Task: estimate the r²SCAN+U result for dittmarite-type KNiPO4·H2O.
Answer: electric field gradient (EFG) V_zz at phosphorus nuclei -2.74 ×10²¹ V/m² and EFG asymmetry parameter η at the P site 0.68

Q: What does r²SCAN+rVV10 give for BaZnBi3 [Pmn21, no. 31]?
A: The electric field gradient (EFG) V_zz at barium nuclei is 5.37 ×10²¹ V/m², the EFG asymmetry parameter η at the Ba site is 0.34, the Ba quadrupolar coupling constant C_Q (absolute value) is 30.6 MHz, the highest Ba NQR frequency is 15.6 MHz, the electric field gradient (EFG) V_zz at zinc nuclei is -1.56 ×10²¹ V/m² and the EFG asymmetry parameter η at the Zn site is 0.08.

Task: estimate the r2SCAN meta-GGA result for Ni3Pt4Si [I4/mmm].
Answer: electric field gradient (EFG) V_zz at silicon nuclei -0.88 ×10²¹ V/m² and EFG asymmetry parameter η at the Si site 0.00

Q: What does r2SCAN meta-GGA give for CrRh2 [I4/mmm]?
A: The electric field gradient (EFG) V_zz at chromium nuclei is -1.87 ×10²¹ V/m², the EFG asymmetry parameter η at the Cr site is 0.08, the Cr quadrupolar coupling constant C_Q (absolute value) is 6.77 MHz, the highest Cr NQR frequency is 3.39 MHz, the electric field gradient (EFG) V_zz at rhodium nuclei is 1.15 ×10²¹ V/m² and the EFG asymmetry parameter η at the Rh site is 0.67.

Q: What does r2SCAN meta-GGA give for Ca2Ir2Si2B [C2/m, no. 12]?
A: The electric field gradient (EFG) V_zz at calcium nuclei is -0.77 ×10²¹ V/m², the EFG asymmetry parameter η at the Ca site is 0.57, the Ca quadrupolar coupling constant C_Q (absolute value) is 0.762 MHz, the highest Ca NQR frequency is 0.158 MHz, the electric field gradient (EFG) V_zz at silicon nuclei is 3.31 ×10²¹ V/m² and the EFG asymmetry parameter η at the Si site is 0.73.

Task: estimate the r²SCAN+rVV10 result for SrAl2Te4 [I422, no. 97].
Answer: electric field gradient (EFG) V_zz at strontium nuclei 1.46 ×10²¹ V/m², EFG asymmetry parameter η at the Sr site 0.00, Sr quadrupolar coupling constant C_Q (absolute value) 10.7 MHz, highest Sr NQR frequency 1.79 MHz, electric field gradient (EFG) V_zz at aluminum nuclei 0.41 ×10²¹ V/m² and EFG asymmetry parameter η at the Al site 0.25

Q: What does r²SCAN+rVV10 give for AgI2Br4 [P1, no. 1]?
A: The electric field gradient (EFG) V_zz at silver nuclei is 5.51 ×10²¹ V/m² and the EFG asymmetry parameter η at the Ag site is 0.73.

Task: estimate the r²SCAN+rVV10 result for Ag2TeSe2S [Cc, no. 9].
Answer: electric field gradient (EFG) V_zz at tellurium nuclei -18.0 ×10²¹ V/m², EFG asymmetry parameter η at the Te site 0.58, electric field gradient (EFG) V_zz at sulfur nuclei 17.2 ×10²¹ V/m², EFG asymmetry parameter η at the S site 0.05, S quadrupolar coupling constant C_Q (absolute value) 28.9 MHz and highest S NQR frequency 14.5 MHz

Task: estimate the r2SCAN meta-GGA result for Sc3Pd12Al [P4/mmm, no. 123].
Answer: electric field gradient (EFG) V_zz at aluminum nuclei -0.35 ×10²¹ V/m², EFG asymmetry parameter η at the Al site 0.00, Al quadrupolar coupling constant C_Q (absolute value) 1.24 MHz and highest Al NQR frequency 0.373 MHz

Task: estimate the r2SCAN meta-GGA result for Mn2Pd2PtAu2 [C2/m, no. 12].
Answer: electric field gradient (EFG) V_zz at manganese nuclei -1.37 ×10²¹ V/m², EFG asymmetry parameter η at the Mn site 0.58, Mn quadrupolar coupling constant C_Q (absolute value) 10.9 MHz, highest Mn NQR frequency 3.09 MHz, electric field gradient (EFG) V_zz at palladium nuclei 3.38 ×10²¹ V/m² and EFG asymmetry parameter η at the Pd site 0.04

Task: estimate the r2SCAN meta-GGA result for Ba2TiO4 (dibarium titanate) [I4/mmm, no. 139].
Answer: electric field gradient (EFG) V_zz at barium nuclei -0.93 ×10²¹ V/m², EFG asymmetry parameter η at the Ba site 0.00, Ba quadrupolar coupling constant C_Q (absolute value) 5.31 MHz, highest Ba NQR frequency 2.65 MHz, electric field gradient (EFG) V_zz at titanium nuclei -3.98 ×10²¹ V/m² and EFG asymmetry parameter η at the Ti site 0.00

Task: estimate the r²SCAN+U result for CuMgP2O7 [P21/c, no. 14].
Answer: electric field gradient (EFG) V_zz at copper nuclei -18.4 ×10²¹ V/m², EFG asymmetry parameter η at the Cu site 0.41, Cu quadrupolar coupling constant C_Q (absolute value) 97.9 MHz, highest Cu NQR frequency 50.3 MHz, electric field gradient (EFG) V_zz at magnesium nuclei 1.27 ×10²¹ V/m² and EFG asymmetry parameter η at the Mg site 0.44

Task: estimate the r2SCAN meta-GGA result for La5Si2Te [I4/mcm].
Answer: electric field gradient (EFG) V_zz at silicon nuclei 3.94 ×10²¹ V/m², EFG asymmetry parameter η at the Si site 0.40, electric field gradient (EFG) V_zz at tellurium nuclei 6.76 ×10²¹ V/m² and EFG asymmetry parameter η at the Te site 0.00

Q: What does r2SCAN meta-GGA give for Ba2Cu2AsP [P-6m2, no. 187]?
A: The electric field gradient (EFG) V_zz at barium nuclei is -8.45 ×10²¹ V/m², the EFG asymmetry parameter η at the Ba site is 0.00, the Ba quadrupolar coupling constant C_Q (absolute value) is 48.2 MHz, the highest Ba NQR frequency is 24.1 MHz, the electric field gradient (EFG) V_zz at arsenic nuclei is -5.88 ×10²¹ V/m² and the EFG asymmetry parameter η at the As site is 0.00.

Q: What does r2SCAN meta-GGA give for SrCu2Se2 [P-3m1]?
A: The electric field gradient (EFG) V_zz at strontium nuclei is -1.50 ×10²¹ V/m², the EFG asymmetry parameter η at the Sr site is 0.00, the Sr quadrupolar coupling constant C_Q (absolute value) is 11.1 MHz, the highest Sr NQR frequency is 1.85 MHz, the electric field gradient (EFG) V_zz at copper nuclei is 1.06 ×10²¹ V/m² and the EFG asymmetry parameter η at the Cu site is 0.00.

Task: estimate the r2SCAN meta-GGA result for ZrTaAs [I4/mmm, no. 139].
Answer: electric field gradient (EFG) V_zz at zirconium nuclei -9.15 ×10²¹ V/m², EFG asymmetry parameter η at the Zr site 0.00, Zr quadrupolar coupling constant C_Q (absolute value) 38.9 MHz, highest Zr NQR frequency 11.7 MHz, electric field gradient (EFG) V_zz at tantalum nuclei -25.8 ×10²¹ V/m² and EFG asymmetry parameter η at the Ta site 0.20

Q: What does r2SCAN meta-GGA give for Sc6Sn2ON [Fm-3m, no. 225]?
A: The electric field gradient (EFG) V_zz at nitrogen nuclei is 0.00 ×10²¹ V/m².

Q: What does r²SCAN+U give for NiNpMoO6 [P-31c, no. 163]?
A: The electric field gradient (EFG) V_zz at nickel nuclei is -1.19 ×10²¹ V/m², the EFG asymmetry parameter η at the Ni site is 0.00, the Ni quadrupolar coupling constant C_Q (absolute value) is 4.65 MHz, the highest Ni NQR frequency is 2.33 MHz, the electric field gradient (EFG) V_zz at molybdenum nuclei is 14.9 ×10²¹ V/m² and the EFG asymmetry parameter η at the Mo site is 0.00.

Q: What does r2SCAN meta-GGA give for LaTiNbGe2 [I-4m2, no. 119]?
A: The electric field gradient (EFG) V_zz at lanthanum nuclei is -8.44 ×10²¹ V/m², the EFG asymmetry parameter η at the La site is 0.00, the La quadrupolar coupling constant C_Q (absolute value) is 42.0 MHz, the highest La NQR frequency is 9.01 MHz, the electric field gradient (EFG) V_zz at titanium nuclei is 1.96 ×10²¹ V/m² and the EFG asymmetry parameter η at the Ti site is 0.24.

Task: estimate the r2SCAN meta-GGA result for Mg2HfFeRh4 [P4/mmm].
Answer: electric field gradient (EFG) V_zz at iron nuclei 0.06 ×10²¹ V/m², EFG asymmetry parameter η at the Fe site 0.00, electric field gradient (EFG) V_zz at rhodium nuclei -3.29 ×10²¹ V/m² and EFG asymmetry parameter η at the Rh site 0.67

Q: What does r2SCAN meta-GGA give for BaRhPtGe2 [I-4m2, no. 119]?
A: The electric field gradient (EFG) V_zz at barium nuclei is -9.23 ×10²¹ V/m², the EFG asymmetry parameter η at the Ba site is 0.00, the Ba quadrupolar coupling constant C_Q (absolute value) is 52.6 MHz, the highest Ba NQR frequency is 26.3 MHz and the EFG asymmetry parameter η at the Rh site is 0.00.

Q: What does r²SCAN+rVV10 give for Ta2TeSe2 [C2/m, no. 12]?
A: The electric field gradient (EFG) V_zz at tellurium nuclei is -13.2 ×10²¹ V/m² and the EFG asymmetry parameter η at the Te site is 0.93.

When V2O5 (Pmmn) is measured, the field gradient asymmetry is 0.04 (for V, by nuclear magnetic resonance, on a single crystal) and the quadrupole coupling is 0.805 MHz (for V, for ⁵¹V, by nuclear magnetic resonance, on a single crystal).
Task: estimate the r²SCAN+rVV10 result for V2O5 (divanadium pentoxide) [P21/c, no. 14].
Answer: electric field gradient (EFG) V_zz at vanadium nuclei 3.67 ×10²¹ V/m², EFG asymmetry parameter η at the V site 0.95, V quadrupolar coupling constant C_Q (absolute value) 4.61 MHz and highest V NQR frequency 0.893 MHz

Task: estimate the r2SCAN meta-GGA result for Na2ErWO4(PO4) [Ibca, no. 73].
Answer: electric field gradient (EFG) V_zz at sodium nuclei -1.63 ×10²¹ V/m², EFG asymmetry parameter η at the Na site 0.44, Na quadrupolar coupling constant C_Q (absolute value) 4.10 MHz, highest Na NQR frequency 2.12 MHz, electric field gradient (EFG) V_zz at tungsten nuclei -10.6 ×10²¹ V/m² and EFG asymmetry parameter η at the W site 0.86